Simulation summary

According to r2SCAN+D4, Ba4Ru3O10 (space group Cmce) has an aggregate shear modulus of 49.9 GPa, a Young's modulus (isotropic average) of 130 GPa, an effective isotropic Poisson ratio of 0.304, an elastic stiffness c11 of 188 GPa, an elastic stiffness c12 of 78.0 GPa and an elastic stiffness c13 of 70.0 GPa.
At the PBE+D3 level, wurtzite ZnS (space group P63mc) shows an aggregate shear modulus of 32.7 GPa, a Young's modulus (isotropic average) of 85.8 GPa, an effective isotropic Poisson ratio of 0.312, an elastic stiffness c11 of 122 GPa, an elastic stiffness c12 of 58.3 GPa and an elastic stiffness c13 of 44.5 GPa. When it is measured, the shear modulus is 33.3 GPa (single crystal), the Young's modulus is 87.3 GPa (single crystal), the Poisson's ratio is 0.31 (single crystal), the C11 is 124 GPa (wurtzite (2H), single crystal, 298 K), the C12 is 60 GPa (single crystal, ultrasonic) and the C13 is 50.9 GPa.
At the vdW-DF-cx level, Nb2CAs MAX phase shows an aggregate shear modulus of 129 GPa, a Young's modulus (isotropic average) of 323 GPa, an effective isotropic Poisson ratio of 0.256, an elastic stiffness c11 of 350 GPa, an elastic stiffness c12 of 119 GPa and an elastic stiffness c13 of 174 GPa.
At the r2SCAN+D4 level, half-Heusler HfCoSb shows an aggregate shear modulus of 93.2 GPa, a Young's modulus (isotropic average) of 233 GPa, an effective isotropic Poisson ratio of 0.251, an elastic stiffness c11 of 307 GPa, an elastic stiffness c12 of 80.5 GPa and an elastic stiffness c13 of 80.5 GPa. Experiment gives it a Young's modulus of 192 GPa (half-Heusler, polycrystal, spark plasma sintered, PEM).
At the revTPSS level, potassium chloride shows an aggregate shear modulus of 9.12 GPa, a Young's modulus (isotropic average) of 22.9 GPa, an effective isotropic Poisson ratio of 0.259, an elastic stiffness c11 of 36.1 GPa, an elastic stiffness c12 of 5.7 GPa and an elastic stiffness c13 of 5.7 GPa. In the lab, it shows a shear modulus of 9.51 GPa (isotropic average of measured elastic constants), a Young's modulus of 25 GPa (cubic, 293 K, polycrystalline average calculated from single-crystal elastic data), a Poisson's ratio of 0.27 (sylvite), a C11 of 40.3 GPa (at room temperature, on a single crystal) and a C12 of 7 GPa (NaCl structure, 298 K, adiabatic).
According to rev-vdW-DF2, Mg10Si3O14(OH)4 (space group Pnn2) has an aggregate shear modulus of 92.2 GPa, a Young's modulus (isotropic average) of 227 GPa, an effective isotropic Poisson ratio of 0.232, an elastic stiffness c11 of 264 GPa, an elastic stiffness c12 of 64.5 GPa and an elastic stiffness c13 of 90.0 GPa. In experiments on Mg10Si3O14(OH)4 (superhydrous B, Pnnm), the shear modulus is 96.99 GPa (Hill average of single-crystal elastic constants) and the Poisson's ratio is 0.24 (Hill average of single-crystal elastic constants).
At the HSE06 level, GdPdBi (space group F-43m) shows an aggregate shear modulus of 42.0 GPa, a Young's modulus (isotropic average) of 108 GPa, an effective isotropic Poisson ratio of 0.285, an elastic stiffness c11 of 138 GPa, an elastic stiffness c12 of 56.7 GPa and an elastic stiffness c13 of 56.7 GPa. In experiments on it, the Young's modulus is 102 GPa (half-Heusler, polycrystal, spark plasma sintered, PEM).
According to revPBE, lead fluoride (space group Fm-3m) has an aggregate shear modulus of 21.1 GPa, a Young's modulus (isotropic average) of 56.6 GPa, an effective isotropic Poisson ratio of 0.340, an elastic stiffness c11 of 95.0 GPa, an elastic stiffness c12 of 40.8 GPa and an elastic stiffness c13 of 40.8 GPa. In the lab, PbF2 (Fm-3m) shows a shear modulus of 22.7 GPa (β), a Young's modulus of 60.6 GPa (β), a Poisson's ratio of 0.333 (fluorite, 300 K, Hill average of single-crystal elastic constants, ultrasonic pulse), a C11 of 96.08 GPa (single crystal, single-crystal elastic measurement) and a C12 of 47.2 GPa (cubic, single crystal, 300 K).